compound	volume of the conventional unit cell (experimental) [Å³]
Nb2SnC (MAX phase, P63/mmc, Z = 2)	125.5
C5H6S2 (P-1, Z = 2, 120 K, diffraction)	289.3
C7H9N (P43, 68 atoms per cell, 150 K, X-ray diffraction)	621
Cs2TlCl5 (Pnma, Z = 4, diffraction)	1040
K2TcF6 (P-3m1, Z = 1, 213 K, diffraction)	134.2
YCu3Rh4O12 (Im-3, 40 atoms per cell, 295 K, synchrotron powder X-ray diffraction)	406.5
Ti3TlN (Pm-3m, Z = 1, powder)	73.61
B6O (R-3m, hexagonal axes, 42 atoms per cell, diffraction)	308.4
Be2BHO4 (Pbca, Z = 8, diffraction)	528.1
AuF3 (hexagonal, P6122, Z = 6)	373.3
Pb2N2O7F2 (Amm2, 26 atoms per cell, 173 K, diffraction)	381.6
SrMn2As2 (P-3m1, Z = 1, X-ray diffraction)	117.5